Calculated properties

tetragonal KRuAs [P4/nmm]
functional: r2SCAN+rVV10
density: 5.27 g/cc
formation energy ΔEcp relative to the most competing phases: -13 meV per atom
crystal binding energy relative to isolated atoms: 4.00 eV atom⁻¹
density of states at the Fermi level: 0.21 per eV per atom

rhombohedral ZrTiSi [R3m]
functional: DFT-r2SCAN
atomic volume: 19.6 Å³/atom

rhombohedral W2Be2C3 [R-3m]
functional: DFT-r2SCAN
heat of formation: -0.13 eV atom⁻¹

hexagonal NaMoN2 [P6_3/mmc]
functional: DFT-PBE
density: 5.47 g/cc
formation energy ΔEcp relative to the most competing phases: 45 meV per atom
crystal binding energy relative to isolated atoms: 4.83 eV atom⁻¹
density of states at the Fermi level: 0.75 per eV per atom

hexagonal Zr2CAs [P6_3/mmc]
functional: DFT-r2SCAN
density: 6.79 g/cc
formation energy ΔEcp relative to the most competing phases: 45 meV per atom
crystal binding energy relative to isolated atoms: 6.59 eV atom⁻¹
density of states at the Fermi level: 0.42 per eV per atom

cubic Li2MnTl [Fm-3m]
functional: DFT-r2SCAN
atomic volume: 16.9 Å³/atom

wurtzite CoO [P6_3mc]
functional: r2SCAN+U
heat of formation: -1.23 eV atom⁻¹
expt.: CoO (Fm-3m): formation enthalpy = -237.9 kJ/mol

hexagonal LaScO3 [P-6m2], 6 GPa
functional: DFT-PBEsol
lowest q = 0 optical phonon frequency ν_opt (minus sign if imaginary): 108.5 cm^-1
average κL at room temperature: 9.461 W/mK
κ_lat ⊥ c at room temperature: 7.346 W/mK
lattice contribution to the c-axis thermal conductivity at room temperature: 13.69 W/mK
direction-averaged lattice contribution to the thermal conductivity at room temperature with every element isotopically pure: 9.464 W/mK

K2RuONI5 [Pnma]
functional: r2SCAN+rVV10
atomic volume: 32.6 Å³/atom

BaInSe2Br [C2221]
functional: r2SCAN+rVV10
density: 4.81 g/cc
formation energy ΔEcp relative to the most competing phases: 72 meV per atom
crystal binding energy relative to isolated atoms: 3.92 eV atom⁻¹

ZnO with Li impurities at 10^16.3 cm⁻³, grown at 1300 °C under conditions corresponding to 1 on a scale from anion-poor (0) to anion-rich (1)
functional: VASP (PBEsol with hybrid band edges)
Fermi level position at room temperature: 1.44 eV
log₁₀(solubility/cm⁻³): 21.19
dopant supersaturation: -1.70 eV

tetragonal LiFeF4 [I4_1md]
functional: DFT-HSE06
atomic volume: 10.9 Å³/atom

cubic Na2MgH4 [Fd-3m]
functional: DFT-r2SCAN
heat of formation: -0.24 eV atom⁻¹

W(PO4)N [Cmc21]
functional: DFT-r2SCAN
net spin moment: 0.00 μ_B/atom

monoclinic IrP2 [P2_1/c]
functional: r2SCAN+SOC
computed minimum vertical band gap: 1.612 eV

trigonal BiTeBr [P3m1]
functional: optB86b-vdW
heat of formation: -0.48 eV atom⁻¹
expt.: formation enthalpy = -127.2 kJ/mol (298 K, from decomposition vapour pressure data)

SnSe, doped with 10^19 cm⁻³ Na, grown at 450 °C with anion share 1
functional: HSE (33% exact exchange)
thermal ionisation energy of the acceptor: 0.00300 eV

tetragonal TiCu [P4/mmm], in the TiGa lattice
functional: DFT (LDA)
net spin moment: 0.00 μ_B/atom

cubic LiLu2S4 [Fd-3m]
functional: DFT-r2SCAN
net spin moment: 0.00 μ_B/atom

rock-salt CaTe
functional: DFT-r2SCAN
electron effective mass for density of states calculations: 0.97 m_e
smallest principal value of the conduction-band effective mass tensor: 0.375 m_e
largest principal value of the conduction-band effective mass tensor: 0.375 m_e
energy of the next band above the CBM at the same k-point, relative to the CBM: 2.10 eV
hole DOS mass: 1.161 m_e
smallest principal effective mass of holes: 0.611 m_e

orthorhombic Zn3GeP2S2 [Pmc2_1]
functional: DFT-HSE06
computed Eg: 1.49 eV

cotunnite HfO2 [Pnma]
functional: DFT-PBE
static εr: 28.5
expt.: HfO2 (phase not stated): static permittivity = 25 (gate dielectric)

rock-salt TaC [Fm-3m], ε_biax = +0.5% in the (001) plane
functional: DFT-r2SCAN
computed Eg: 0.00 eV

half-Heusler TaFeSb
functional: DFT (LDA)
lowest q = 0 optical phonon frequency ν_opt (minus sign if imaginary): 188.9 cm^-1

cubic SrIr2 [Fd-3m]
functional: PBEsol+SOC
computed Eg: 0.00 eV
expt.: band gap = 0 eV (a metal, no gap)

rhombohedral AlTaC2 [R-3m]
functional: DFT-PBEsol
lowest q = 0 optical phonon frequency ν_opt (minus sign if imaginary): 136.2 cm^-1
e-ph resistivity at room temperature (I ∥ ab): 16.91 μΩ cm
phonon resistivity ρph parallel to c at room temperature: 23.24 μΩ cm
λe-ph: 0.442
electron mean free path λ (300 K): 9.697 nm

α-SrCN2 [Pnma]
functional: G0W0 with the Bethe-Salpeter equation (from r2SCAN)
lowest direct exciton energy (G0W0+BSE): 5.31 eV
computed binding energy of the exciton associated with the optical gap: 1.26 eV

rhombohedral Fe8Pt [R-3]
functional: DFT-r2SCAN
net spin moment: 2.48 μ_B/atom

rhombohedral Li4NCl [R-3m]
functional: r2SCAN+rVV10
shear modulus μ: 34 GPa
Young's modulus (Y): 81 GPa

alpha-KTe
functional: r2SCAN+rVV10
bulk elastic modulus: 16 GPa

orthorhombic K2PbO3 [Cmc2_1]
functional: DFT-r2SCAN
net spin moment: 0.00 μ_B/atom

rhombohedral TaNS [R-3m]
functional: DFT-r2SCAN
static εr: 22.8